TiNF (P4/nmm)
functional: r2SCAN
distance to the convex hull: 31 meV atom⁻¹
atomization energy per atom: 5.95 eV per atom
density ρ: 3.83 g/cm³

Pt2PdCu3 (P4/mmm)
functional: PBEsol+SOC
electronic density of states near the Fermi level (within about 0.2 eV): 0.957 states/eV per atom

Ag4Tl4S6TeSe (P1), +2.4% uniaxial strain parallel to [001]
functional: HSE06
calculated electronic band gap: 0.3 eV

MgNb2O4 (Pbcm)
functional: r2SCAN
energy separation ΔE to the next valence band: 0.49 eV

Ba2PdGa3Al4 (P-4m2)
functional: r2SCAN
L* (CIELAB colour): 81
color coordinate a*: -1
b* (CIELAB color): 1
CIE 1976 a,b chroma: 1

MnNi6Sb (P-6m2)
functional: r2SCAN
magnitude of the Mn spin magnetic moment with spin-orbit coupling: 3.79 Bohr magnetons
magnitude of the Ni spin magnetic moment with spin-orbit coupling: 0.51 Bohr magnetons
net μ_spin (SOC): 6.59 μB per formula unit

TiNbMo (Fmm2)
functional: r2SCAN
closest Ti–Mo contact distance: 2.65 Å
closest Nb–Mo contact distance: 2.69 Å

Zr2FeRh (P4/mmm)
functional: r2SCAN
average QTAIM charge of Zr: 1.39 e
average QTAIM charge of Fe: -1.22 e
average QTAIM charge of Rh: -1.57 e

GaTe (C2/m)
functional: r²SCAN+rVV10
number of electrons in occupied 4s states per Ga atom: 1.2
occupied Ga 4s band centre relative to the VBM: -6.99 eV
number of electrons in occupied 4p states per Ga atom: 1.9
number of electrons in occupied 5s states per Te atom: 1.7
occupied Te 5s band centre relative to the VBM: -11.43 eV
number of electrons in occupied 5p states per Te atom: 4.2

Ru2RhAl (P4/mmm)
functional: PBEsol
volume per atom: 14 Å³/atom

Mg2Hf (I4/mmm)
functional: r2SCAN
magnitude of the Hf spin magnetic moment with spin-orbit coupling: 0.36 Bohr magnetons

Ba2In2O5 (P4/mmm)
functional: r2SCAN
calculated Eg (direct): 1.341 eV
expt.: Ba2In2O5 (Ima2): optical gap = 2.94 eV (at an unstated temperature, by diffuse reflectance spectroscopy, on a polycrystal)

Zr2O (P-3m1)
functional: HISS
remark: without LO-TO splitting
maximum zone-center phonon frequency (no LO-TO splitting): 431 1/cm

V4SbTe8 (F-43m)
functional: r²SCAN+rVV10
V magnetic moment: 2.05 Bohr magnetons
Sb magnetic moment: 0.05 Bohr magnetons

YMg2Co (P-1)
functional: r2SCAN
elastic constant C44: 26.8 GPa
elastic constant C55: 5.3 GPa
elastic constant C66: 29.7 GPa
elastic constant C14: 3.6 GPa
elastic constant C15: 2.0 GPa
elastic constant C16: 3.9 GPa

Fr2RbMoF6 (Fm-3m)
functional: r²SCAN+U
number of electrons in occupied 4p states per Rb atom: 6.0
occupied Rb 4p band centre relative to the VBM: -9.73 eV
number of electrons in occupied 4d states per Mo atom: 3.9
occupied Mo 4d band centre relative to the VBM: -2.34 eV
number of electrons in occupied 2p states per F atom: 5.7
occupied F 2p band centre relative to the VBM: -3.99 eV

ScRh2Sn2 (Pmmn)
functional: r2SCAN
number of electrons in occupied 5p states per Sn atom: 2.7
centre of gravity of the occupied Sn 5p states with respect to the Fermi energy: -3.38 eV

Mo2TiSi3 (Amm2), +0.75% uniaxial strain along [010]
functional: MS-PBEl
volume per atom: 14 Å³/atom

P63/mmc Nb2AlC(0001) on I-42m Ag2ZnSnS4(001)
functional: r²SCAN+rVV10
remark: this method failed a lab check: work of separation
work of separation (WoS): 3.49 J m-2

In2BiTe (R-3m), (10-14) face
functional: r²SCAN+rVV10
specific surface energy: 0.4 J m-2

TaBeZn (Imma), (0 1 3) face
functional: r2SCAN
specific surface energy: 2.5 J m-2

amorphous Hf63Ti19Al18 oxide
functional: r²SCAN+rVV10
remark: a learned potential made the glass; this method failed its lab check; its conductivities tend to be low
vibrational thermal conductivity at 100 K in the Allen–Feldman model: 0.390 W/m-K
vibrational thermal conductivity at 150 K in the Allen–Feldman model: 0.562 W/m-K
vibrational thermal conductivity at 200 K in the Allen–Feldman model: 0.698 W/m-K
vibrational thermal conductivity at 250 K in the Allen–Feldman model: 0.801 W/m-K
vibrational thermal conductivity at 400 K in the Allen–Feldman model: 0.972 W/m-K
vibrational thermal conductivity at 500 K in the Allen–Feldman model: 1.03 W/m-K

Ga2AlSb3 (I-4m2)
functional: r²SCAN+rVV10
elastic shear modulus: 33.8 GPa
elastic modulus (E): 84.6 GPa
Poisson coefficient: 0.25
density ρ: 5.13 g/cm³
bulk modulus: 56.4 GPa
universal anisotropy: 0.43

C16H16N2O3S (P-1)
functional: r²SCAN+rVV10
energy separation ΔE to the next valence band: 0.04 eV

Pd2RhIn3 (P-3m1)
functional: r2SCAN
lowest zone-centre optic mode frequency (negative when imaginary): 72.39 1/cm

Ba3CaGe2O8 (P-3m1)
functional: r2SCAN
bandgap pressure coefficient αP: 74.3 meV/GPa
calculated bandgap volume deformation potential αV: -6.16 eV
calculated logarithmic volume derivative of the minimum direct bandgap: -5.78 eV
bulk modulus: 82.9 GPa

BaTa(PO4)2 (C2/m)
functional: r2SCAN
Vzz(Ba): -10.5 ×10²¹ V/m²
EFG asymmetry parameter η at the Ba site: 0.08
Ba NQCC (absolute value): 60.0 MHz
max. NQR freq. (Ba): 30.0 MHz
Vzz(Ta): -19.0 ×10²¹ V/m²
EFG asymmetry parameter η at the Ta site: 0.10

Zn2MnWO6 (R3)
functional: r²SCAN+U
electron density-of-states effective mass: 6.0 mₑ
CB effective density of states at 300 K: 3.7e+20 cm^-3
energy separation to the next conduction band of the same spin: 0.08 eV
effective hole mass: 8.0 mₑ
DOS effective mass m*_DOS (holes): 18 mₑ
effective valence band density of states (300 K): 1.9e+21 cm^-3

Ti2W2AlC3 (P63mc), B-on-C substitution (site 1 of 3), dopant: B, 16.7%
functional: LDA
electronic density of states near the Fermi level (within about 0.4 eV): 0.250 states/eV per atom

CsClF2 (C2/m), neutral Cl vacancy, 32-atom cell
functional: PBEsol
total spin moment per cell: 1 Bohr magnetons
max. atomic spin moment ms: 0.196 Bohr magnetons

Sc8Mg (Fmmm)
functional: r2SCAN
bulk modulus K: 54 GPa

Ag2CdSiTe4 (I-42m), electrons
functional: r²SCAN + spin-orbit coupling
remark: The undoped crystal's own electrons and holes change the coefficient by 10 μV/K or more up to 10¹⁸ per cm³ at 900 K, and the second set's often at heavier doping and lower temperature too. Those values hang on the gap, and on giving electrons and holes the same relaxation time. r2SCAN usually makes a gap too narrow. HSE06 gives these bands a gap of 0.90 eV
thermoelectric power at 300 K and a carrier density of 1e+18 cm⁻³: -196 μV K⁻¹
thermoelectric power at 300 K and a carrier density of 1e+19 cm⁻³: -75 μV K⁻¹
thermoelectric power at 300 K and a carrier density of 1e+20 cm⁻³: -61 μV K⁻¹